Calculated properties

## MoW2 (#139)
DFT-PBEsol results
volume: 15.6 Å³/atom

## Sb2Se2Te (#166)
DFT (LDA) results
lowest optical phonon at the zone centre (negative if imaginary): 58.86 cm⁻¹

## NiCoRh8 (#10)
PET-OMat-S (machine-learned potential) results
formation energy: 0.03 eV/atom

## rhombohedral LaAlO3 (R-3c)
optB88-vdW results
elastic constant C33: 378 GPa
elastic constant C44: 115 GPa
elastic constant C66: 93.4 GPa
experiment: C33 411 GPa (Brillouin scattering and ultrasound), C44 121 GPa (Brillouin scattering and ultrasound), C66 93 GPa (Brillouin scattering and ultrasound)

## YCu2BiO2Se2 (P4mm), Br substituting for Se (site 1 of 2), 1 in 8
DFT (LDA) results
remark: doubtful: it includes the strain energy of another functional's geometry
substitution energy: 0.36 eV

## Np3TlRb3S8 (#166)
r2SCAN+rVV10 results
hole mass (in the ab plane): 1.0 m_e
hole mass (along c): 22 m_e

## CaIr2O6 (P-31m)
DFT (r2SCAN) results
remark: the magnetic order is undecided
magnetic moment: 0.00 μB/atom

## Nb2HfB6 (#191)
DFT (r2SCAN) results
shear modulus: 223 GPa
Young's modulus: 530 GPa
Poisson ratio: 0.19
density: 8.39 g/cm³
hydrostatic bulk modulus: 281 GPa
universal anisotropy index: 0.23